First-principles data

PET-OMAD-S (machine-learned potential) predicts that AlZr<sub>4</sub>Ge [P-6m2] has an elastic constant C44 of 52.96 GPa, a Poisson's ratio (Hill average) of 0.279, a longitudinal speed of sound in a polycrystal of 5.218 km/s, a transverse speed of sound in a polycrystal of 2.889 km/s and an elastic Debye temperature of 356.7 K.
RPBE predicts that LiZr [Pm-3m] has a volume of 19.6 Å³/atom.
DFT-r2SCAN predicts that the neutral point defect Va<sub>Sc</sub> in InZnScO<sub>4</sub> [R3m] (28-atom cell, from the pure elements) (remark: doubtful: it includes the strain energy of another functional's geometry) has a defect formation energy of 12.87 eV.
DFT-PBEsol gives ZrHfSiN<sub>3</sub> [I4mm] a lowest optical phonon at the zone centre (negative if imaginary) of -377.6 cm⁻¹.
LAK predicts that NaHg2 [P6/mmm] has a density of states within about 0.2 eV of the Fermi level of 0.306 states/eV per atom and a mean Fermi velocity of 9.940 10⁵ m/s.
r2SCAN+rVV10 gives MgHF [Pmn2<sub>1</sub>] a density of 2.35 g/cm³, an energy above competing phases of 21 meV/atom and a cohesive energy of 3.73 eV/atom.
linear response in PBEsol gives theta-CuGa2 [P4/mmm] an electron-phonon coupling λ of 0.37.
r2SCAN+rVV10 gives Hg<sub>3</sub>Cs<sub>2</sub>Po<sub>4</sub> [C222] a density of 7.95 g/cm³, a cohesive energy of 1.97 eV/atom and a states at Fermi level of 0.013 per eV per atom.
DFT-r2SCAN predicts that PdLiNa<sub>2</sub>H<sub>6</sub> [Fm-3m] has a volume of 9.7 Å³/atom.
DFT-HSE06 predicts that AuSrTeF [P4/nmm] has a computed band gap of 1.52 eV.
DFT-PBEsol predicts that elpasolite YNaCs<sub>2</sub>Br<sub>6</sub> has a bulk modulus of 18 GPa.
DFT-r2SCAN predicts that WC-type NbN [P-6m2] has a transmittance of daylight through a film 200 nm thick of 0.0 %.
r2SCAN+U predicts that rutile FeF2 [P42/mnm] has a net moment of 0.00 μB/atom. Experimentally, FeF2 (amorphous) has a saturation moment per atom of 1.3 μB (film, approximate; saturated at high field, below 21 K, magnetization).
DFT-HSE06 predicts that ZrGeO<sub>4</sub> [I-4m2] has a computed smallest direct gap of 5.151 eV.
r2SCAN+D3(BJ) gives a nanosheet of ordered ZrS<sub>0.5</sub>Se<sub>1.5</sub> [Cm] (2 layers) a cleavage energy of 0.35 J/m2.
DFT-r2SCAN predicts that Co<sub>3</sub>Re<sub>2</sub>Ta<sub>2</sub> [P6/mmm] has an energy above competing phases of 200 meV/atom and a states at Fermi level of 0.78 per eV per atom.
DFT-PBEsol gives hcp Re [P6<sub>3</sub>/mmc] (remark: without LO-TO splitting) a top optical phonon of 116 cm-1.
DFT-PBE predicts that Pd<sub>3</sub>O<sub>4</sub> [Pm-3n] has a bulk modulus of 167 GPa.
LDA+U predicts that a nanosheet of NiClI [R3m] (1 layer) has a largest spin moment on one atom of 1.466 μB.
DFT-r2SCAN predicts that SbBO<sub>3</sub> [P2<sub>1</sub>/c] has a density of 4.33 g/cm³, an energy above competing phases of 45 meV/atom and a cohesive energy of 5.40 eV/atom.
r2SCAN+rVV10 gives Cs2NaPdCl6 [I4/mmm] a density of 3.70 g/cm³, an energy above competing phases of 30 meV/atom and a cohesive energy of 3.19 eV/atom.
DFT-PBEsol gives Al<sub>2</sub>MgO<sub>4</sub> spinel (-4.5% biaxial strain in the (001) plane) a lowest optical phonon at the zone centre (negative if imaginary) of 238.3 cm⁻¹, a mean lattice thermal conductivity at 300 K of 34.29 W/(m K), a lattice thermal conductivity across the c axis at 300 K of 35.51 W/(m K), a lattice thermal conductivity along the c axis at 300 K of 31.86 W/(m K) and a mean lattice thermal conductivity at 300 K with a single isotope of each element of 34.70 W/(m K). As measured, unstrained Al2MgO4 (Fd-3m) has a thermal conductivity of 15 W/(m K) (ceramic). As measured, unstrained Al2MgO4 (spinel, Fd-3m) has a thermal conductivity of 0.15 W/(cm K) (single crystal, 298 K).
BLYP predicts that InCuNi [I4mm] has a density of states within about 0.2 eV of the Fermi level of 0.516 states/eV per atom and a mean Fermi velocity of 6.821 10⁵ m/s.
DFT-PBEsol gives ordered Ga<sub>0.25</sub>Al<sub>0.75</sub>P<sub>0.5</sub>As<sub>0.5</sub> [Pm] (+1.6% uniaxial strain along [001]) (remark: without LO-TO splitting) a top optical phonon of 411 cm-1.
DFT-PBE gives Heusler AlVFe<sub>2</sub> a net moment of 0.00 μB/atom.
DFT-PBEsol gives WAlN2 [P3m1] a lattice constant a of 2.973 Å, a lattice constant c of 5.775 Å, a density of 8.973 g/cm³, a mean distance to the nearest neighbour of 1.896 Å and a mean distance from W to its 4 nearest neighbours of 2.076 Å.
r2SCAN+rVV10 gives Tc<sub>2</sub>O<sub>7</sub> [Pbca] a volume of 14.5 Å³/atom. In experiments on it, the volume is 15.97 Å³/atom (diffraction).
r2SCAN+rVV10 predicts that PdMgSe [F-43m] has a net moment of 0.00 μB/atom.
PET-OMAD-S (machine-learned potential) predicts that TiWGe [P-62m] (at 12 GPa) has a volume of 14.5 Å³/atom.
r2SCAN predicts that (Al, Si)-codoped GeO<sub>2</sub> (10^15.3 and 10^17.8 cm⁻³, respectively) grown at 1000 °C with anion share 1 under a hydrogen partial pressure of 10^0 bar and post-annealed at 950 °C (remark: hydrogen from H2 or its compound with the anion, whichever gives it the lower chemical potential) has a Fermi level at 300 K of 0.257 eV, an acceptor level of 0.112 eV, a log10 of the solubility per cm³ of 20.46 and a supersaturation of -0.231 eV.
PBE0@PBE predicts that 6H-SiC [P63mc] has a computed smallest direct gap of 4.795 eV. As measured, SiC (3C, F-43m) has a smallest direct gap of 6.0 eV (298 K).
DFT-PBEsol gives a (0001)-oriented trigonal Te surface [P3<sub>2</sub>21] (15.9 Å film) a work function of 4.48 eV. In experiments on Te (A8, P3121), the work function is 4.73 eV (thermionic).